First-principles data

At the r2SCAN+U level, a randomly substituted solid solution of YV₀.₆₂₅Al₀.₃₇₅O₃ (Pnma, #62) shows a mean abs. μ_spin in V spheres of 1.50 μ_B.
According to r2SCAN meta-GGA, the Sr-Ag-Au compound Sr₅AgAu (P2₁/m, #11) has an atomic volume of 42 A^3/atom.
According to r2SCAN meta-GGA, Mn3Pd3Pt2 (Cmmm) has a site-resolved magnetic moment (Pt) of 0.04 μ_B.
At the r2SCAN+U level, manganese platinum fluoride (MnPtF₆) (R-3, #148) shows a rate of change of the top mode's frequency with pressure of 3.5 cm-1/GPa, a mode gamma of the highest-energy phonon of 0.16, a min. Grüneisen γ (modes ≥ 50 cm-1) of -0.43 and a bulk modulus of 26 GPa.
At the r2SCAN meta-GGA level, the Sc-Zr-Co compound Sc₂Zr₂Co₃ (I2₁3, #199) shows a Sc 3d orbital occupancy per atom of 1.9, a centroid of the occupied Sc 3d PDOS (EF = 0) of -1.97 eV, a Zr 4d orbital occupancy per atom of 3.2, a centroid of the occupied Zr 4d PDOS (EF = 0) of -2.45 eV, a Co 3d orbital occupancy per atom of 7.9 and a centroid of the occupied Co 3d PDOS (EF = 0) of -2.09 eV.
According to r2SCAN+rVV10 with HSE06 band edges, O vacancy in Sr4SbAsO (I4mm) (in the growth that favours it most) (remark: further charges may be stable) has an energy of formation for net charge +2 with the electron chemical potential at the VBM of -0.88 eV, an energy of formation for net charge +1 with the electron chemical potential at the VBM of -0.85 eV and an energy of formation for net charge 0 with the electron chemical potential at the VBM of 0.63 eV.
At the r2SCAN meta-GGA level, LaPN₂ (C2/c, #15) shows an atomic volume of 18 A^3/atom.
According to r2SCAN meta-GGA, the Ta-Ir compound Ta₄Ir (I4/m, #87) has an atomic volume of 17 A^3/atom.
According to r2SCAN+rVV10, the (3 0 -1) face of As₂O₃ (arsenic(III) oxide) (P2₁, #4) (outermost layer O, subsurface O and AsO) has an unoccupied surface-state position below the conduction band edge of 1.11 eV and a mean tensile surface stress (τ11 + τ22)/2 of -0.2 N/m.
According to r2SCAN+rVV10, bismuth chromium sulfide (BiCrS₃) (P2₁/m, #11) has a ΔE_hull of 102 meV/atom, an energy of cohesion of 3.76 eV atom⁻¹, a crystallographic density Dx of 5.41 g/cc and a formation energy with SOC of -0.606 eV atom⁻¹.
At the r2SCAN+rVV10 level, BiAgTeSe (Pnma, #62) shows a crystallographic density Dx of 7.19 g/cc, an energy relative to competing phases of 72 meV/atom and an energy of cohesion of 2.93 eV atom⁻¹.
At the r2SCAN meta-GGA level, Bi₂TeO₅ (P2₁/c, #14) shows a ΔE_hull of 111 meV/atom, an energy of cohesion of 3.79 eV atom⁻¹, a crystallographic density Dx of 7.74 g/cc and a formation energy with SOC of -1.037 eV atom⁻¹. Experimentally, Bi2TeO5 (smirnite, Aem2) has a density of 7.78 g/cm³ (specific gravity).
At the r2SCAN meta-GGA level, the Hf-Cu-Ga compound Hf₄CuGa₃ (Pmm2, #25) shows a Hf 5d partial density of states at the Fermi level per eV per Hf atom of 1.07, a Cu 3d partial density of states at the Fermi level per eV per Cu atom of 0.24, a Ga 4s partial density of states at the Fermi level per eV per Ga atom of 0.010 and a Ga 4p partial density of states at the Fermi level per eV per Ga atom of 0.23.
At the r2SCAN meta-GGA level, BiTeO₄ (C2, #5) (remark: without LO-TO splitting) shows a highest optical phonon frequency at Γ of 739 cm^-1.
According to r2SCAN meta-GGA, radium silver scandium oxide (Ra₂AgScO₄) (P4/mmm, #123) has a valence-band hole effective mass within the ab plane of 1.3 m_0 and a mh* along c of 1.4 m_0.
According to DFT (PBEsol), calcium magnesium antimonide (CaMg₂Sb₂) (P-3m1, #164) has a softest optical mode frequency at q = 0 (negative if unstable) of 77.59 cm^-1, an average lattice thermal conductivity at 300 K of 5.262 W/mK, a 300 K lattice thermal conductivity (LTC) transverse to the c axis of 5.265 W/mK, a κph ∥ c at 300 K of 5.257 W/mK and a Tr(κL)/3 at 300 K with zero isotopic mass variance of 5.321 W/mK. As measured, it has a thermal conductivity of 4.55 W/(m K) (polycrystal, 295 K, laser flash).
At the r2SCAN meta-GGA level, Ba3FeTa2O9 (P-3m1) shows a crystallographic density Dx of 7.81 g/cc, an energy relative to competing phases of -3 meV/atom and an energy of cohesion of 6.56 eV atom⁻¹.
At the r2SCAN meta-GGA level, ordered Ba₀.₄Ca₀.₆AlSi (P-6m2, #187) shows a g(EF) of 0.39 per eV per atom.
At the r2SCAN+U level, iron metagermanate clinopyroxene (C2/c, #15) (at T = 600 K) shows a cubic anharmonicity of the forces at classical thermal amplitudes as a percentage of the harmonic term of 22, a Γ_4ph as a percentage of Γ_total for heat-carrying phonons of 9 and a wave-like tunneling share of κL in percent of 17.
According to rVV10, B1 tantalum monocarbide has a density of states within about 0.2 eV of the Fermi energy of 0.318 states/eV per atom and an average vF of 9.514 10⁵ m/s.
According to r2SCAN meta-GGA, substitutional B on the Si site (BSi) in non-crystalline Zr₀.₁₆₆₇Si₀.₁₆₆₇O₀.₆₆₆₇ (site-averaged) (remark: the same calculation in HSE06 failed its lab check; a learned potential made the glass) has an acceptor ionization energy (0/-1) of 0.40 eV.
At the HSE06 hybrid DFT level, Ca2Pt3PdZn4 (P-4m2) shows a density of states within about 0.4 eV of the Fermi energy of 0.260 states/eV per atom.
According to DFT (PBEsol), nickel magnesium arsenide (Ni₅MgAs) (P4/mmm, #123) has an atomic volume of 12 A^3/atom.
At the r2SCAN+rVV10 level, CdCu₂GeTe₃S (Cm, #8) shows a ΔEf of -0.3 eV atom⁻¹.
At the PBE0 level, BaSrLaRuO6 (R3) (remark: not the ground state) shows an isotropic shear modulus μ (Hill approximation) of 46.51 GPa, an aggregate Young's modulus Y (VRH) of 124.7 GPa, a Γ-point frequency of the computational cell's topmost phonon branch of 752.0 cm^-1, a maximum local spin moment of 1.896 μ_B, a mixing energy relative to Ba₂LaRuO₆ and Sr₂LaRuO₆ in the R-3 structure of 8.233 meV/atom and a νH of 0.341.
At the r2SCAN meta-GGA level, sodium bismuth oxide (NaBiO₂) (C2/c, #15) shows an ε∞ (r2SCAN) of 4.76.
According to r2SCAN meta-GGA, SnF₄ (tin tetrafluoride) (I4₁/a, #88) has a ΔE(VB1–VB2) of 0.00 eV.
At the r2SCAN meta-GGA level, the Ta-Nb-V compound Ta₄Nb₅V (P4/mmm, #123) shows a free-carrier plasma frequency of 5.81 eV, a square root of the mean-square Fermi velocity of 4.23 ×10⁵ m/s, a resistivity–mean free path product (ρλ) of 6.67 ×10⁻¹⁶ Ω m², a minimum plasma frequency of 4.33 eV, a largest principal value of ωp of 6.42 eV and a ρλ along the most favorable axis of 5.43 ×10⁻¹⁶ Ω m².
According to r2SCAN meta-GGA, the Hf-Zr-Mn compound Hf₆Zr₂Mn (P-62m, #189) has a density of states at the Fermi level with spin-orbit coupling of 0.81 per eV per atom and a cohesive energy with SOC of 5.58 eV atom⁻¹.
At the r2SCAN+SOC level, the Ta-Ag-Al compound TaAgAl (P4/nmm, #129) shows a density of states within about 0.2 eV of the Fermi energy of 0.433 states/eV per atom.
At the r2SCAN meta-GGA level, K₂InSi₄O₁₁H (P2₁/m, #11) shows a CBM effective mass of 0.51 m_0.
According to r2SCAN+rVV10, C₅H₅N₃O (P2₁/c, #14) has an O-site Vzz of -14.1 ×10²¹ V/m², an O quadrupolar asymmetry parameter ηQ of 0.44, an unsigned quadrupole coupling constant (QCC) of O of 8.75 MHz and a highest ν_NQR(O) of 2.53 MHz.